Br₄ICl₃ (space group Imm2) by rVV10 -> theoretical density 3.760 g/cc, mean NN distance 2.503 Å, a 6.651 Å, lattice constant b 16.33 Å, unit cell dimension c 4.496 Å, mean nearest-neighbour (NN) distance of chlorine for a coordination number of 2 2.516 Å
L1₁-ordered PtCu, calculated at 600 K by r²SCAN (remark: metallic, and in good metals electrons carry most of the heat; by r2SCAN, their part is 220 W/(m K) at 300 K; the lattice part leaves out scattering by electrons, so may be too high) -> phononic part of the thermal conductivity 2.8 W m-1 K-1, monoisotopic lattice thermal conductivity 2.8 W m-1 K-1, polycrystalline lattice thermal conductivity (100 nm grain size) 2.4 W m-1 K-1, phonon thermal diffusivity D_ph 0.92 mm²/s, volumetric specific heat at constant volume 3.01 MJ/(m³ K), heat-capacity-weighted anharmonic phonon linewidth as a percentage of frequency 6.4
Zr₂GaBi₃ (space group P4̄m2) by PET-OMat-S (machine-learned potential) -> Hill shear modulus 37.63 GPa, Hill-averaged Young's modulus 96.37 GPa, elastic tensor component C11 94.80 GPa, elastic tensor component C12 53.71 GPa, elastic tensor component C13 63.77 GPa, elastic tensor component C33 112.7 GPa
K₇Ba₅Cu₇O₁₂ (space group Amm2) by r2SCAN+U -> compression modulus 51 GPa
perovskite LuGaO₃ by r²SCAN (remark: without LO-TO splitting) -> maximum zone-center phonon frequency (no LO-TO splitting) 674 cm⁻¹
Ti2RuAg2 (space group I4/mmm) by r²SCAN -> shear modulus G 39 GPa, E 108 GPa
CsHgCl₂ (space group I4/mmm) by r2SCAN+rVV10 -> average Cs Bader charge 0.86 e, average Hg Bader charge 0.50 e, average Cl Bader charge -0.68 e
SnGeSeTe (space group R3m) by r2SCAN+rVV10 -> volume 27.3 Å^3/atom
Rb₃KTl₂I₆ (space group C2/m) by r2SCAN+rVV10 shifted to the HSE06 gap -> direct-transition absorption onset at α = 1 × 10⁴ cm⁻¹ 4.31 eV, calculated onset–gap separation (E_onset − E_gap) 0.11 eV, direct-transition absorption onset at α = 10 × 10⁴ cm⁻¹ 4.66 eV, absorption coefficient at 589 nm from direct transitions 0.00 per μm, ideal solar conversion efficiency of a 0.5 micron thick PV cell without phonon-assisted absorption 0.0 %
Ca2PdGa6 (space group C2/m) by r²SCAN -> mean Bader atomic volume of calcium 14.0 Å³, mean Bader atomic volume of palladium 22.7 Å³, mean Bader atomic volume of gallium 20.2 Å³
BaCu₉Si₄ (space group I4/mcm) by r²SCAN -> phonon free energy at 50 K 35 meV atom⁻¹, phonon free energy at 100 K 32 meV atom⁻¹, phonon free energy at 200 K 16 meV atom⁻¹, phonon free energy at 298 K -10 meV atom⁻¹, phonon free energy at 600 K -134 meV atom⁻¹, phonon free energy at 1000 K -356 meV atom⁻¹
La3Au2O (space group C2/c) by r²SCAN -> unscreened Drude plasma frequency ħω_p 2.36 eV, lowest of the three principal unscreened plasma energies 2.08 eV, lowest plasmon frequency 11.77 eV, plasmonic figure of merit −ε′/ε″ at 633 nm 0.54, solar absorptance α_s (opaque) 45 %, daylight transmission at 10 nm thickness 48 %
a-Hf₀.₅₄La₀.₄₆OxNy (N/(N+O) = 0.33) by r2SCAN+rVV10 (remark: a learned potential made the glass) -> harmonic phonon specific heat at 500 K 0.313 J/g·K, harmonic phonon specific heat at 600 K 0.321 J/g·K
Nb (110)/cubic CdS (110) by r2SCAN+rVV10 (remark: this method failed a lab check: work of separation) -> work of separation 2.39 J m-2
Ta₄AgSe₂ (space group I4/mmm) by r²SCAN -> ΔE_f -0.30 eV per atom
cubic HgF₂ by r2SCAN0 -> calculated bandgap 4.04 eV
AuSeO3 (space group P-1) by vdW-DF3-opt2 -> net magnetic moment μ 0.00 Bohr magnetons per atom
Ca₂MnCl₆ (space group Pnnm) by HSE06 -> largest unsigned sphere-projected magnetic moment among manganese sites 4.51 Bohr magnetons
KLaS₂ (space group P6₃/mmc) by HSE06 -> calculated bandgap 3.44 eV; vs expt.: KLaS2 (R-3m): band gap = 3.82 eV (doped, band edge in photoluminescence excitation)
NbNiRuRh (space group Pmmm) by r²SCAN -> n(Nb 4d) per atom summed over filled states 4.1, occupied Nb 4d band centre relative to E_F -3.24 eV, n(Ni 3d) per atom summed over filled states 8.7, occupied Ni 3d band centre relative to E_F -2.08 eV, n(Ru 4d) per atom summed over filled states 7.3, occupied Ru 4d band centre relative to E_F -2.71 eV
C₁₈H₁₄ClNO₂ (space group P2₁) by r2SCAN+rVV10 -> abs(C_Q) for Cl 67.1 MHz, highest zero-field quadrupole resonance frequency of the Cl nuclei 33.7 MHz
monoclinic NiP₂ (space group C2/c) by r²SCAN -> a 6.472 Å, lattice constant b 5.574 Å, unit cell dimension c 5.596 Å, angle between the a and c axes 119.16 °; vs expt.: a = 6.374, b = 5.616, c = 5.629 Å (single crystal, 100 K, single-crystal X-ray diffraction, on the paper's own axes)
V₂(CN₂)N₂ (space group C2/m), (101̄) slab by r²SCAN -> surface energy 0.32 J m-2
Ca₂Au₇Sn₂ (space group C2/m) by r²SCAN -> calculated E_gap with SO coupling 0.00 eV